Computed values

According to MACE-MPA-0+D3(BJ) (machine-learned potential), ilmenite-type ZnSiO3 ([0001] axis strained uniaxially by +3.6%) has an average volume per atom of 9 Å³/atom. Experiment gives unstrained ZnSiO3 (C2/c) a volume of 11.05 Å³/atom (diffraction).

According to r2SCAN, MnO (Cmc21) has an average volume per atom of 13 Å³/atom. In the lab, MnO (Fm-3m) shows a volume of 10.97 Å³/atom (diffraction).

At the r2SCAN level, a random solid solution of Ba2Sn0.611Zr0.389O4 (I4/mmm) shows an average volume per atom of 17 Å³/atom.

According to r2SCAN, Ni3In (I4/mmm) has an average volume per atom of 13 Å³/atom.

At the PBEsol level, EuZn (Pnma) shows an average volume per atom of 26 Å³/atom. When EuZn (Pm-3m) is measured, the volume is 27.61 Å³/atom (diffraction).

At the r2SCAN level, Li3BiO4 (P42/mnm) shows an average volume per atom of 10 Å³/atom.

At the HSE06 level, Sr2Y3ScO8 (Pmn21) shows an average volume per atom of 14 Å³/atom.

According to r2SCAN, Sc2RuGe2 (P4/mbm) has an average volume per atom of 17 Å³/atom.

According to r2SCAN0+SOC, SrPtWO6 (P312) has an average volume per atom of 14 Å³/atom.

At the r2SCAN level, BaSr2Ti2O7 (I4/mmm) shows an average volume per atom of 13 Å³/atom.

At the r2SCAN+rVV10 level, MoB2 (P63/mmc) shows an average volume per atom of 9 Å³/atom. Experimentally, MoB2 (P6/mmm) has a volume of 8.14 Å³/atom (diffraction).

According to r2SCAN, Hf3CoPd2Zn3 (P-62m) has an average volume per atom of 16 Å³/atom.